{"compound": "AuSeCl", "space_group": "#2", "method": "LDA", "incompressibility [GPa]": 30}
{"compound": "Ca2AuBi", "space_group": "#225", "method": "r2SCAN", "incompressibility [GPa]": 46}
{"compound": "Mn3FeAs4", "space_group": "P2/m", "method": "r2SCAN", "incompressibility [GPa]": 82}
{"compound": "La3IrSi2", "space_group": "#62", "method": "r2SCAN", "incompressibility [GPa]": 62}
{"compound": "CoIr3", "space_group": "#187", "method": "r2SCAN", "incompressibility [GPa]": 327}
{"compound": "Ba2HfS4", "space_group": "#139", "method": "r2SCAN", "incompressibility [GPa]": 61}
{"compound": "Li2HgTe2", "space_group": "Fdd2", "method": "r²SCAN+rVV10", "incompressibility [GPa]": 28}
{"compound": "ordered Cd0.5Zn0.5PbAs2", "space_group": "#82", "method": "PBEsol", "incompressibility [GPa]": 52}
{"compound": "Li2MgCrRe2B6P12", "space_group": "Cm", "method": "r2SCAN", "incompressibility [GPa]": 124}
{"compound": "CuC6H8O4·2H2O", "space_group": "#2", "method": "r²SCAN+rVV10", "incompressibility [GPa]": 34}
{"compound": "Ca6Ag2N", "space_group": "#14", "method": "r2SCAN", "incompressibility [GPa]": 31}
{"compound": "CaNi3Al2", "space_group": "#191", "method": "r2SCAN", "incompressibility [GPa]": 116}
{"compound": "Ta2VSe2S4", "space_group": "#160", "method": "r²SCAN+rVV10", "incompressibility [GPa]": 51}
{"compound": "Ba2YHfO6", "space_group": "Fm-3m", "method": "r2SCAN", "incompressibility [GPa]": 128}
{"compound": "chalcopyrite ZnGeSb2", "space_group": "#122", "method": "r²SCAN+rVV10", "incompressibility [GPa]": 55}
{"compound": "Ta2VRh", "space_group": "Ama2", "method": "r2SCAN", "incompressibility [GPa]": 234}
{"compound": "YRu", "space_group": "#194", "method": "HSE06", "incompressibility [GPa]": 108}
{"compound": "Y4Zn3Al", "space_group": "#47", "method": "r2SCAN", "incompressibility [GPa]": 66}
{"compound": "BaPdSn2Si", "space_group": "#107", "method": "r2SCAN", "incompressibility [GPa]": 69}
{"compound": "HfGeO4", "space_group": "#1", "observed": "HfGeO4 (I41/a): bulk modulus 242 GPa (high-pressure angle-dispersive powder X-ray diffraction)", "method": "r2SCAN", "incompressibility [GPa]": 225}
{"compound": "C40H24CuN6O6", "space_group": "#2", "method": "r²SCAN+rVV10", "incompressibility [GPa]": 17}
{"compound": "SrS", "space_group": "Pm-3m", "observed": "SrS (Fm-3m): bulk modulus 58 GPa", "method": "r2SCAN", "incompressibility [GPa]": 56}
{"compound": "ordered LaMg0.5Zn1.5Ge2", "space_group": "#115", "method": "r2SCAN", "incompressibility [GPa]": 71}
{"compound": "MgInAlTe4", "space_group": "#82", "method": "r²SCAN+rVV10", "incompressibility [GPa]": 30}